Calculated properties

We ran DFT-HSE06 on cubic potassium thioantimonate (space group I-43m) and found that its calculated band gap is 3.37 eV.
We ran DFT-PBE on orthorhombic Cl6 Pb1 Th1 (space group F222) and found that its calculated band gap is 3.73 eV.
When hexagonal Bi1 Hg1 K1 (space group P6$_3$/mmc) is calculated with DFT-HSE06, the calculated band gap is 0.00 eV.
When monoclinic cadmium hydroxybromide (space group C2/m) is calculated with DD-r2SCANH with spin-orbit coupling, the calculated band gap is 4.86 eV.
When monoclinic Ag3 As1 I6 (space group C2/m) is calculated with DFT-HSE06, the calculated band gap is 1.77 eV.
When ScIn2AlO6 (space group R3) (on the lattice of ScGa2AlO6) is calculated with DFT-r2SCAN, the calculated band gap is 4.21 eV.
When BN (space group P-6m2) is calculated with G0W0 with spin-orbit coupling, the calculated band gap is 6.56 eV. In experiments on it, the optical gap is 6.04 eV (deep-UV cryogenic micro-photoluminescence of the exciton).
When C15 HfMo$_2$ is calculated with DFT-r2SCAN, the calculated band gap is 0.00 eV. Measurements on HfMo2 (Laves) find a band gap of 0 eV (a metal, no gap).